Simulation summary

4Hc-TaSe2 (space group P63mc) by r2SCAN+rVV10 -> plasma frequency 2.06 eV, vF,rms 2.81 ×10⁵ m/s, ρ0λ product 35.5 ×10⁻¹⁶ Ω m², smallest principal plasma frequency 1.15 eV, Drude plasma energy (maximum over directions) 2.39 eV, ρλ along the most favorable axis 25.4 ×10⁻¹⁶ Ω m² [measured: TaSe2 (P63/mmc): plasma energy 0.746 eV (single crystal, along c, polarised reflectivity)]